Computed values

| Compound | Space group | System | Theory | Sommerfeld constant [mJ/(mol K²)] | experimental value |
|---|---|---|---|---|---|
| Ni3In | P6_3/mmc | ε_biax = +1.5% in the (11-20) plane | PBEsol+DMFT | 25.332 | Ni3In (P63/mmc): Sommerfeld coefficient = 51.6 mJ/(mol K²) (with the phonons' share taken from Ni₃Sn, at a low temperature, from the heat capacity, on a sintered polycrystal) |
| WRu2Ni | P4/mmm | - | PBEsol+DMFT | 6.616 | - |
| CoAu3Ni3 | Imm2 | - | PBEsol+DMFT | 86.73 | - |
| V2PdAgS4 | P-3m1 | - | PBEsol+DMFT | 11.712 | - |
| RhNi | P4/mmm | - | PBEsol+DMFT | 9.898 | - |
| Ni7Mg | Fm-3m | - | PBEsol+DMFT | 100.56 | - |
| A15 V3Pd | - | - | PBEsol+DMFT | 25.852 | - |
| SrLa2Pd9 | R-3m | under 8 GPa pressure | PBEsol+DMFT | 10.96 | - |